DFT results

With DFT (PBEsol), we obtain for Ta [Im-3m] (+0.5% biaxial strain in the (111) plane) a volume of 17.7 Å3/atom. As measured, unstrained Ta (Im-3m) has a volume of 18.01 Å³/atom (diffraction).
With vdW-DF3-opt1, we obtain for In1 La1 O3 [No. 194] (-3% [11-20] uniaxial strain) a volume of 15.5 Å3/atom. Experimentally, unstrained In1 La1 O3 (Pnma) has a volume of 13.97 Å³/atom (295 K, diffraction).
Calculations on La2 N2 Pd1 [No. 139] with DFT (r2SCAN) yield a volume of 17.9 Å3/atom.
Calculations on In1 La1 N8 Sc6 [No. 12] with PET-OMat-S+D3(BJ) (machine-learned potential) yield a volume of 12.4 Å3/atom.
Calculations on Ce2Br5 [P21/m] with r2SCAN+U yield a volume of 32.8 Å3/atom.
With r2SCAN+rVV10, we obtain for Rh5 Sn1 Ti2 [No. 55] a volume of 14.6 Å3/atom.
With hybrid DFT (HSE06), we obtain for Pb4 S2 Se1 Te1 [No. 99] (+1.5% [100] uniaxial strain) a volume of 30.0 Å3/atom.
With rMS-RPBEl, we obtain for Pb3 S2 Se3 Sn2 [No. 160] (ε_biax = -1.5% in the (11-20) plane) a volume of 27.3 Å3/atom.